First-principles data

With HSE06+D3(BJ), we obtain for YHCl2 (P63/mmc) (+0.5% uniaxial strain along [1-100]) a volume per atom of 19 Å³/atom.

Calculations on tetragonal PrRu2Ge2 (I4/mmm) with DFT (r2SCAN) yield a volume per atom of 18 Å³/atom.

Calculations on CoF$_2$ (cobaltous fluoride) (Pbcn) with r²SCAN+U yield a volume per atom of 12 Å³/atom. Measurements on CoF2 (P42/mnm) find a volume of 11.69 Å³/atom (diffraction).

Calculations on V$_2$Pt$_3$S$_4$Se$_6$ (P3m1) (-1.5% biaxial strain in the (0001) plane) with rev-vdW-DF2 yield a volume per atom of 20 Å³/atom.

With r²SCAN+rVV10, we obtain for Pb3EuI8 (R-3m) a volume per atom of 43 Å³/atom.

Calculations on CsLuS$_2$ (R-3m) with Hartree-Fock yield a volume per atom of 31 Å³/atom.

With DFT (r2SCAN), we obtain for KIn4I5 (I4/m) a volume per atom of 43 Å³/atom.

Calculations on Ca$_2$AlTaO$_6$ (Fm-3m) with DFT (PBEsol) yield a volume per atom of 11 Å³/atom.

With DFT (LDA), we obtain for TaV$_2$SiC$_4$ (P3m1) a volume per atom of 11 Å³/atom.

Calculations on AgHg2BSe3S (Pmn21) with hybrid DFT (HSE06) yield a volume per atom of 23 Å³/atom.

With vdW-DF2, we obtain for Sn$_5$Se$_6$ (R-3m) a volume per atom of 31 Å³/atom.

With DFT (r2SCAN), we obtain for α-V2O5 (Pmmn) (+3% uniaxial strain along [010]) a volume per atom of 13 Å³/atom. Measurements on unstrained V2O5 (Pmmn) find a volume of 12.80 Å³/atom (292 K, diffraction).

With DFT (r2SCAN), we obtain for PdAs (P-3m1) a volume per atom of 19 Å³/atom.

With r²SCANh, we obtain for CrTiSi3C5 (P3m1) (-0.5% biaxial strain in the (0001) plane) a volume per atom of 11 Å³/atom.

Calculations on Tl$_2$YBiS$_4$ (Cmmm) (P2/m order with 62% unlike pairs) with PET-OMAD-S (machine-learned potential) yield a volume per atom of 24 Å³/atom.

With DFT (r2SCAN), we obtain for beta-magnesium pyrovanadate a volume per atom of 12 Å³/atom. Measurements on Mg2V2O7 (P-1) find a volume of 12.13 Å³/atom (diffraction).

Calculations on Ca$_2$FeRuB$_2$ (P-4m2) with r²SCAN+rVV10 yield a volume per atom of 19 Å³/atom.

With EAM (force field), we obtain for C14 TaCo2 (P63/mmc) a volume per atom of 13 Å³/atom. Experiment gives TaCo2 (Fd-3m) a volume of 12.59 Å³/atom (diffraction).

Calculations on FePdS2 (P-6m2) with PET-OMat-S (machine-learned potential) yield a volume per atom of 16 Å³/atom.

Calculations on TiCrN (P4/nmm) with SCAN+rVV10 yield a volume per atom of 10 Å³/atom.

With PET-OMat-S (machine-learned potential), we obtain for Al$_8$PAs$_5$Sb$_2$ (R3m) (-0.5% biaxial strain in the (11-20) plane) a volume per atom of 25 Å³/atom.

With SOGGA, we obtain for Cu$_2$HgSiO$_4$ (Pmn2$_1$) a volume per atom of 12 Å³/atom.

Calculations on BaSr2MgSb2O (I4mm) with DFT (PBEsol) yield a volume per atom of 29 Å³/atom.

With DFT (PBEsol), we obtain for Zr2Cd (P63/mmc) a volume per atom of 21 Å³/atom.

With hybrid DFT (HSE06), we obtain for Cd$_5$Al$_2$ (I4/mmm) (at 2.5 GPa) a volume per atom of 21 Å³/atom.

With DFT (r2SCAN), we obtain for Zn2Al2S5 (C2) a volume per atom of 21 Å³/atom.

Calculations on Ge$_2$Mo$_2$O$_7$ (C2/m) with r²SCAN+U yield a volume per atom of 13 Å³/atom.

Calculations on MnCr$_2$IrO$_8$ (Cmmm) with r²SCAN+U yield a volume per atom of 10 Å³/atom.

With hybrid DFT (HSE06), we obtain for rock-salt InN (Fm-3m) a volume per atom of 12 Å³/atom. When InN (P63mc) is measured, the volume is 15.39 Å³/atom (diffraction).

With DFT (r2SCAN), we obtain for MgCu$_3$Si$_2$ (Immm) a volume per atom of 14 Å³/atom.

Calculations on ZrTi2Ni3Si3 (P3m1) with DFT (r2SCAN) yield a volume per atom of 15 Å³/atom.

Calculations on monoclinic HgPO2I (P21/m) with r²SCAN+rVV10 yield a volume per atom of 20 Å³/atom.